Simulation summary

r²SCAN+rVV10 run on gold(111)/scheelite-type strontium molybdate (001) (remark: this method failed a lab check: a work of adhesion's change between two substrates) finished: work of separation = 0.51 J/m^2, work of adhesion (limited to the metal's work of cohesion) = 0.51 J/m^2, contact angle θ = 126 degrees
r²SCAN+U+rVV10 run on PdMn2O6 (P-31m, No. 162), evaluated at temperature T = 600 K finished: phonon thermal conductivity along the a axis = 59 W m⁻¹ K⁻¹, phonon thermal conductivity along b = 59 W m⁻¹ K⁻¹, lattice thermal conductivity κl in the c direction = 2.4 W m⁻¹ K⁻¹
DFT-r2SCAN run on La6InBi (P4/mmm) finished: mean net atomic charge of La from Bader analysis = 0.58 e, mean net atomic charge of In from Bader analysis = -1.78 e, mean net atomic charge of Bi from Bader analysis = -1.68 e
r²SCAN shifted to the HSE06 gap+SOC run on NpScHgO6 (P312, No. 149) finished: zero-frequency electronic refractive index = 2.27, optical permittivity ε_opt = 5.17, index of refraction at 589 nm = 2.41, optical birefringence (λ → ∞) = 0.185, birefringence (λ = 589 nm) = 0.228, energy at which direct absorption first reaches 1 per micrometre = 2.48 eV
HSE06 with spin-orbit coupling run on BiAuK2 (Cmcm, No. 63) finished: signed inversion gap at the HSE06 level (positive if normal, negative if inverted) = 1.53 eV, bandgap calculated using HSE06 with SOC = 1.27 eV, topological bandgap Eg,topo (HSE06) = 0.00 eV
DFT-HSE06 run on SiAsSe (Pnna, No. 52) finished: calculated band gap = 2.76 eV
DFT-r2SCAN run on In2Sc4O9 (P-3c1, No. 165), (01-13) slab finished: specific surface energy = 1.52 J/m^2
DFT-r2SCAN run on SnAgYb (P-6m2, No. 187) finished: plasma frequency = 1.99 eV, r.m.s. Fermi speed = 2.25 ×10⁵ m/s, ρλ = 33.1 ×10⁻¹⁶ Ω m², minimum unscreened plasma frequency = 1.66 eV, largest intraband plasma frequency = 2.13 eV, figure of merit ρλ along the optimal transport axis = 28.8 ×10⁻¹⁶ Ω m²
DFT-r2SCAN run on stannite Cu2CdSnSe4 (I-42m) finished: volume per atom = 24.5 A^3/atom [expt.: volume = 24.26 Å³/atom (diffraction)]
r²SCAN+U run on MoGa2MnO8 (Cmmm, No. 65) finished: ΔE_hull = 58 meV atom⁻¹, ρ_calc = 5.69 g/cm³
DFT-r2SCAN run on LiK3Rb2O2Te (Pmm2, No. 25) finished: conduction-band effective mass = 0.44 m0
r²SCAN+rVV10 run on rhombohedral lanthanum aluminate (01-12) on tetragonal barium peroxide (001) finished: minimum interfacial distance = 2.42 Å